Task: estimate the HSE06 result for CsK3Cl4 (Cmmm).
Answer: formation energy per atom -2.05 eV/atom

Q: What does r2SCAN give for Sr$_2$Pd$_3$CuBi$_4$ (P$\bar{4}$m2, #115)?
A: The formation energy per atom is -0.55 eV/atom.

Q: What does r2SCAN give for FeCo$_5$Ga$_2$ (P4/mmm, #123)?
A: The formation energy per atom is -0.18 eV/atom.

Task: estimate the r2SCAN+rVV10 result for C$_8$H$_8$INO (P2$_1$/c, #14).
Answer: formation energy per atom -0.14 eV/atom

Q: What does r2SCAN give for AuNi$_2$VS$_4$ (P$\bar{4}$2m, #111)?
A: The formation energy per atom is -0.60 eV/atom.

Q: What does r2SCAN give for Sc2PdCuGa4 (Amm2)?
A: The formation energy per atom is -0.66 eV/atom.

Q: What does LAK give for Sn$_4$P$_5$N$_3$ (R3, #146) (remark: doubtful: it includes the strain energy of another functional's geometry)?
A: The formation energy per atom is 0.23 eV/atom.

Q: What does r2SCAN+rVV10 give for KPu$_3$Br$_8$ (Pm$\bar{3}$m, #221)?
A: The formation energy per atom is -1.92 eV/atom.

Task: estimate the revPBE result for CuAl2O4 (Fd-3m).
Answer: formation energy per atom -2.07 eV/atom
In experiments on it, the formation enthalpy is -1824 kJ/mol (powder, DSC of the reaction with CO).

Q: What does PBEsol give for Y2BiTe (Fd-3m)?
A: The formation energy per atom is -1.20 eV/atom.

Q: What does HSE06 give for ordered Ba$_{0.5}$Sr$_{0.5}$ZnIn (P$\bar{3}$m1, #164)?
A: The formation energy per atom is -0.38 eV/atom.

Q: What does r2SCAN give for TbPt2Al (P63/mmc)?
A: The formation energy per atom is -1.28 eV/atom.

Task: estimate the r2SCAN result for Ba$_2$HgO$_3$ (R$\bar{3}$m, #166).
Answer: formation energy per atom -2.10 eV/atom

Task: estimate the r2SCAN result for Ba2AuZnSn2 (P-6m2).
Answer: formation energy per atom -0.71 eV/atom

Task: estimate the r2SCAN+rVV10 result for BF3 (P41212).
Answer: formation energy per atom -3.01 eV/atom

Task: estimate the PBEsol result for TaTiW$_6$ (P4/mmm, #123).
Answer: formation energy per atom -0.09 eV/atom